Crystal	Space group	System	Functional	Remark	Result	experiment
BaCa9Ir20	P-3m1, no. 164	-	r²SCAN, harmonic, at constant volume	-	molar heat capacity at constant volume at 298 K (harmonic, r²SCAN) 714 J/(mol K)	-
ThP	Fm-3m	-	r2SCAN	-	convex hull distance ΔE_hull 0.0 meV/atom; cohesive energy 6.40 eV per atom; D(E_F) 0.60 per eV per atom; γ_band 2.84 mJ/(mol K²); crystal density 8.64 g cm⁻³; spin-orbit-corrected formation energy per atom -1.739 eV per atom	cohesive energy 1270 kJ/mol (heats of formation), density 8.81 g/cm³ (cubic), formation enthalpy -83.2 kcal/mol, or -1.8 eV/atom (single crystal, 298 K)
Sr3MgGa3	Cmcm, no. 63	-	r2SCAN	-	convex hull distance ΔE_hull 73 meV/atom; cohesive energy 2.61 eV per atom; D(E_F) 0.64 per eV per atom; γ_band 10.64 mJ/(mol K²); crystal density 3.98 g cm⁻³	-
Ba2FeSbO6	Fm-3m	-	r²SCAN+U	-	isochoric molar heat capacity at 50 K 34 J/(mol K); isochoric molar heat capacity at 100 K 95 J/(mol K); isochoric molar heat capacity at 200 K 171 J/(mol K); isochoric molar heat capacity at 298 K 205 J/(mol K); isochoric molar heat capacity at 600 K 236 J/(mol K); isochoric molar heat capacity at 1000 K 244 J/(mol K)	-
Nb2O5	P21/m	-	r²SCAN+rVV10	-	vibrational entropy at 50 K 8.4 J/(mol K); vibrational entropy at 100 K 30.8 J/(mol K); vibrational entropy at 200 K 84.7 J/(mol K); vibrational entropy at 298 K 130.9 J/(mol K); vibrational entropy at 600 K 233.1 J/(mol K); vibrational entropy at 1000 K 317.1 J/(mol K)	Nb2O5 (high-temperature form, P2/m): standard entropy 137.2 J/(mol K)
InAl4As3Bi2	Imm2, no. 44	-	PBEsol	-	lowest q = 0 optical phonon frequency ν_opt (minus sign if imaginary) 32.18 1/cm; mean linear expansion coefficient α at 300 K 3.348 ×10⁻⁶ K⁻¹; Grüneisen parameter at 300 K 0.400; constant-pressure heat capacity at 300 K 229.7 J/(mol K); entropy at 298.15 K 355.5 J/(mol K)	-
TiIr2	C2/m, no. 12	-	r2SCAN	-	convex hull distance ΔE_hull 42 meV/atom; cohesive energy 7.12 eV per atom; D(E_F) 0.46 per eV per atom; γ_band 3.21 mJ/(mol K²); crystal density 16.46 g cm⁻³; spin-orbit-corrected formation energy per atom -0.808 eV per atom	-
Ba6InSi2	Immm, no. 71	-	r2SCAN	-	convex hull distance ΔE_hull 46 meV/atom; cohesive energy 3.06 eV per atom; D(E_F) 0.21 per eV per atom; γ_band 4.41 mJ/(mol K²); crystal density 4.30 g cm⁻³	-
HfCrB4	Pbam, no. 55	-	r2SCAN	-	convex hull distance ΔE_hull 24 meV/atom; cohesive energy 6.46 eV per atom; D(E_F) 0.27 per eV per atom; γ_band 3.84 mJ/(mol K²); crystal density 8.52 g cm⁻³; spin-orbit-corrected formation energy per atom -0.685 eV per atom	-
Sm3Ga	Pm-3m, no. 221	-	r2SCAN	-	D(E_F) 1.14 per eV per atom; γ_band 10.76 mJ/(mol K²); crystal density 7.92 g cm⁻³	-
CaLaAsTe	R3m, no. 160	-	r2SCAN	-	lowest q = 0 optical phonon frequency ν_opt (minus sign if imaginary) 91.16 1/cm; mean linear expansion coefficient α at 300 K 11.95 ×10⁻⁶ K⁻¹; linear thermal expansivity normal to the c-axis at 300 K 11.86 ×10⁻⁶ K⁻¹; linear expansion coefficient α_∥c at 300 K 12.14 ×10⁻⁶ K⁻¹; Grüneisen parameter at 300 K 1.428; constant-pressure heat capacity at 300 K 98.04 J/(mol K)	-
Dy2Mn3Cu9P7	P-6	-	r2SCAN	-	convex hull distance ΔE_hull 0.0 meV/atom; D(E_F) 0.06 per eV per atom; γ_band 3.1 mJ/(mol K²); crystal density 7.17 g cm⁻³; μ_net without 4f moments 0.00 μB per formula unit	-
SrRh4Si3	P21/m	-	r²SCAN, harmonic	-	high-to-low edge ratio of the lowest-lying vibrational band gap at the r2SCAN level (1 if no gap opens) 1.07; zero-point energy (ZPE) calculated with r2SCAN 39.4 meV/atom; r²SCAN-calculated S_vib at 298 K 226.4 J/(mol K)	-
(10-10)-oriented CoV surface	P63/mmc, no. 194	thickness t = 4.1 Å	PBEsol+DMFT	-	electronic specific heat coefficient C_el/T 12.754 mJ/(mol K²)	-
amorphous Ge30Se70	-	-	r²SCAN+rVV10	a learned potential made the glass	vibrational entropy at 300 K 4.79 k_B per atom; energy of zero-point motion 28.9 meV/atom	-
CaLaPtSi3	Fmmm, no. 69	-	r2SCAN	-	convex hull distance ΔE_hull 0.0 meV/atom; cohesive energy 5.28 eV per atom; D(E_F) 0.20 per eV per atom; γ_band 2.76 mJ/(mol K²); crystal density 5.93 g cm⁻³; spin-orbit-corrected formation energy per atom -0.987 eV per atom	-
Nb4GaC2S	P-6m2	-	r2SCAN	-	convex hull distance ΔE_hull 16 meV/atom; cohesive energy 6.61 eV per atom; D(E_F) 0.33 per eV per atom; γ_band 6.24 mJ/(mol K²); crystal density 7.31 g cm⁻³	-
SrZrO3	Pnma	-	r2SCAN	-	isochoric molar heat capacity at 50 K 19.0 J/(mol K); isochoric molar heat capacity at 100 K 49.0 J/(mol K); isochoric molar heat capacity at 200 K 85.5 J/(mol K); isochoric molar heat capacity at 298 K 102.0 J/(mol K); isochoric molar heat capacity at 600 K 118.0 J/(mol K); isochoric molar heat capacity at 1000 K 122.0 J/(mol K)	heat capacity 103.4 J/(mol K) (powder, 298.15 K, drop calorimetry)
Ca3V2O7	I4/mmm	-	PBEsol+DMFT	-	electronic specific heat coefficient C_el/T 14.22 mJ/(mol K²)	-
amorphous Si$_{27}$Al$_{7}$B$_{7}$O$_{27.2}$N$_{31.9}$	-	-	r²SCAN+rVV10	a learned potential made the glass	vibrational entropy at 300 K 1.37 k_B per atom; energy of zero-point motion 111 meV/atom	-
Li3PuAs2	P-3m1, no. 164	-	r2SCAN	-	convex hull distance ΔE_hull 0.0 meV/atom; cohesive energy 3.33 eV per atom; D(E_F) 0.09 per eV per atom; γ_band 1.32 mJ/(mol K²); crystal density 6.32 g cm⁻³; spin-orbit-corrected formation energy per atom -1.031 eV per atom	-
RhPt2B	Cm, no. 8	-	r2SCAN	-	convex hull distance ΔE_hull 87 meV/atom; cohesive energy 5.94 eV per atom; D(E_F) 0.61 per eV per atom; γ_band 5.76 mJ/(mol K²); crystal density 16.03 g cm⁻³; spin-orbit-corrected formation energy per atom -0.177 eV per atom	-
La6InSi2	Immm, no. 71	-	r2SCAN	-	convex hull distance ΔE_hull 11 meV/atom; cohesive energy 4.49 eV per atom; D(E_F) 0.78 per eV per atom; γ_band 16.56 mJ/(mol K²); crystal density 5.88 g cm⁻³	-
Rh3NiGa2	P-3m1, no. 164	uniaxial strain ε = -2% along [1-100]	PBEsol+DMFT	-	electronic specific heat coefficient C_el/T 27.180 mJ/(mol K²)	-